1. Ga2GeSe [I-42d]: HSE06 theoretical smallest valence-to-conduction band separation at the same k-point 1.28 eV
2. Tl2HfTe3 [P21/m]: HSE06 theoretical smallest valence-to-conduction band separation at the same k-point 0.65 eV, theoretical band gap with SOC 0.43 eV, density ρ 7.76 g/cm³, formation energy with respect to competing phases -8 meV atom⁻¹
3. C7H7N3O6 [P-1]: HSE06 theoretical smallest valence-to-conduction band separation at the same k-point 3.41 eV, theoretical band gap with SOC 3.40 eV
4. Au2GeO3 [P212121]: HSE06 theoretical smallest valence-to-conduction band separation at the same k-point 2.52 eV, density ρ 8.76 g/cm³, formation energy with respect to competing phases 208 meV atom⁻¹
5. KAg2NpBr8 [P-1]: HSE06 theoretical smallest valence-to-conduction band separation at the same k-point 0.52 eV
6. Ta2O5 [C2/m]: HSE06 theoretical smallest valence-to-conduction band separation at the same k-point 4.88 eV, theoretical band gap with SOC 4.69 eV, theoretical lowest direct bandgap including spin-orbit interaction 4.85 eV; vs experimental value: Ta2O5 (Amm2): band gap = 4.0 eV (powder, diffuse reflectance)
7. Na2LiAcBr6 [R3]: HSE06 theoretical smallest valence-to-conduction band separation at the same k-point 5.78 eV, theoretical band gap with SOC 5.61 eV, theoretical lowest direct bandgap including spin-orbit interaction 5.61 eV
8. RbAlP2O7 [P-1]: HSE06 theoretical smallest valence-to-conduction band separation at the same k-point 7.35 eV, theoretical band gap with SOC 7.24 eV
9. Nowotny–Juza LiCdP, on the r2SCAN structure: evGW0 theoretical smallest valence-to-conduction band separation at the same k-point 1.50 eV; vs experimental value: band gap = 1.3 eV (half-Heusler)
10. PrH3 [Pmmn]: r²SCAN (remark: 4f levels left out) theoretical smallest valence-to-conduction band separation at the same k-point 1.40 eV
11. CuNi3O4 [Cmmm]: r²SCAN+U theoretical smallest valence-to-conduction band separation at the same k-point 0.92 eV
12. Li2C2O2N8·4H2O [P-1]: HSE06 theoretical smallest valence-to-conduction band separation at the same k-point 4.68 eV, theoretical band gap with SOC 4.43 eV
13. K2TlVCl6 [P-1]: r²SCAN+U+rVV10 theoretical smallest valence-to-conduction band separation at the same k-point 1.60 eV, theoretical band gap with SOC 1.50 eV
14. LiCr2TaO6 [R3]: HSE06 theoretical smallest valence-to-conduction band separation at the same k-point 4.44 eV, theoretical band gap with SOC 4.35 eV
15. RbNa2NpO5 [Immm]: r²SCAN theoretical smallest valence-to-conduction band separation at the same k-point 1.37 eV, theoretical band gap with SOC 0.95 eV
16. LaSF [P63/mmc]: r²SCAN theoretical smallest valence-to-conduction band separation at the same k-point 3.62 eV; vs experimental value: LaSF (tetragonal, PbFCl type, P4/nmm): optical gap = 3.0 eV (diffuse reflectance)
17. ZrHSeCl [R3m]: r²SCAN+rVV10 theoretical smallest valence-to-conduction band separation at the same k-point 2.32 eV
18. CoAuO2 [P63/mmc]: r²SCAN theoretical smallest valence-to-conduction band separation at the same k-point 1.43 eV
19. C36H12F4N4 [P-1]: r²SCAN+rVV10 theoretical smallest valence-to-conduction band separation at the same k-point 0.53 eV
20. BaSrAsBr [R3m]: HSE06 theoretical smallest valence-to-conduction band separation at the same k-point 2.00 eV, theoretical band gap with SOC 1.85 eV
21. SnGeSe2 [P21/m]: HSE06 theoretical smallest valence-to-conduction band separation at the same k-point 1.30 eV, theoretical band gap with SOC 0.97 eV, theoretical lowest direct bandgap including spin-orbit interaction 1.29 eV
22. SrNb2S4 [Pbcm]: HSE06 theoretical smallest valence-to-conduction band separation at the same k-point 1.53 eV, theoretical band gap with SOC 1.15 eV
23. Ra3Hf2O7 [I4/mmm]: HSE06 theoretical smallest valence-to-conduction band separation at the same k-point 5.24 eV, theoretical band gap with SOC 5.05 eV, theoretical lowest direct bandgap including spin-orbit interaction 5.05 eV
24. TlCuInF6 [Imma]: HSE06 theoretical smallest valence-to-conduction band separation at the same k-point 4.20 eV, theoretical band gap with SOC 4.18 eV
25. Rb2Sn2O3 [I213]: HSE06 theoretical smallest valence-to-conduction band separation at the same k-point 2.07 eV
26. NaV3O7 [C2]: r²SCAN+U theoretical smallest valence-to-conduction band separation at the same k-point 1.13 eV
27. C7H5ClN2O [P21/c]: HSE06 theoretical smallest valence-to-conduction band separation at the same k-point 4.48 eV, theoretical band gap with SOC 4.17 eV
28. Cd3I2 [C2/m]: HSE06 theoretical smallest valence-to-conduction band separation at the same k-point 1.49 eV
29. Cs2Rb5Au3O2 [I4/mmm]: r²SCAN theoretical smallest valence-to-conduction band separation at the same k-point 0.66 eV, theoretical band gap with SOC 0.53 eV
30. Bi2O2(TeO3) [Aem2]: r²SCAN+rVV10 theoretical smallest valence-to-conduction band separation at the same k-point 2.48 eV, theoretical band gap with SOC 2.41 eV; vs experimental value: band gap = 3.21 eV
31. Cs2Ag2PbBr6 [C2/m]: HSE06 theoretical smallest valence-to-conduction band separation at the same k-point 3.06 eV, theoretical band gap with SOC 2.69 eV, theoretical lowest direct bandgap including spin-orbit interaction 2.79 eV
32. Au2SCl2 [P-1]: r²SCAN+rVV10 theoretical smallest valence-to-conduction band separation at the same k-point 0.89 eV, theoretical band gap with SOC 0.26 eV